With vdW-DF-cx, we obtain for ZnGeN2 in R3m a volume of 11.8 Å³ per atom. As measured, ZnGeN2 (Pna21) has a volume of 11.40 Å³/atom (diffraction).
Calculations on β-AgLi in Pm-3m, #221 ((110) in-plane biaxial strain of +1%) with DFT-PBEsol yield a density of states within about 0.2 eV of the Fermi level of 0.294 states/eV per atom, a mean Fermi velocity of 10.15 10⁵ m/s, a Drude plasma energy (mean over directions) of 7.646 eV, a resistivity times mean free path, ρλ (mean over directions) of 9.403 10⁻¹⁶ Ω m², an energy relative to the unstrained cell of 0.621 meV/atom and a mean in-plane stress, positive in tension of 0.680 GPa.